DFT results

formula; space group; system; functional; remark; result; lab value
zincblende ZnO; -; +1% equibiaxial strain in (001); PBEsol; -; "directionally averaged hole effective mass (harmonic mean) 0.325 m0; Hill shear modulus 39.24 GPa; Hill Young's modulus EH 107.9 GPa; E(ε) − E(0) 0.521 meV per atom; average in-plane normal stress (+ tensile, − compressive) 0.979 GPa"; "unstrained ZnO (P63mc): Young's modulus = 122 GPa (single crystal); unstrained ZnO (wurtzite, P63mc): hole mass = 0.59 m_e, shear modulus = 46.3 GPa (single crystal, 298 K, Hill average from single-crystal constants, ultrasonic pulse)"
trigonal WMo3S4Se4; P3m1, trigonal; sheared by +5.4% between the [11-20] and [1-100] axes; rev-vdW-DF2; doubtful: the gap is so narrow that the bands may be inverted; directionally averaged hole effective mass (harmonic mean) 1.121 m0; -
cubic BaF2; Fm-3m; +3% uniaxial strain along [110], other dimensions held; LDA; doubtful; directionally averaged hole effective mass (harmonic mean) 3.325 m0; -
tetragonal InPS4; I-4, tetragonal; -; PBEsol; -; "directionally averaged hole effective mass (harmonic mean) 0.783 m0; Hill shear modulus 12.64 GPa; Hill Young's modulus EH 31.59 GPa; elastic modulus C11 36.62 GPa; elastic modulus C12 4.84 GPa"; C11 = 43.8 GPa (Brillouin scattering), C12 = 9.02 GPa (Brillouin scattering)
orthorhombic PAsO4; Pnma, orthorhombic; -2.4% equibiaxial strain in (001); PBE+rVV10L; -; directionally averaged hole effective mass (harmonic mean) 2.384 m0; -
trigonal Li2ZrN2; P-3m1, trigonal; -1.6% equibiaxial strain in (0001); PBE; -; directionally averaged hole effective mass (harmonic mean) 0.518 m0; -
hexagonal Li3Sb; P63/mmc; -; revPBE; -; directionally averaged hole effective mass (harmonic mean) 0.447 m0; -
SrPbHf2O6; Fm-3m; -; PBE; doubtful; directionally averaged hole effective mass (harmonic mean) 1.411 m0; -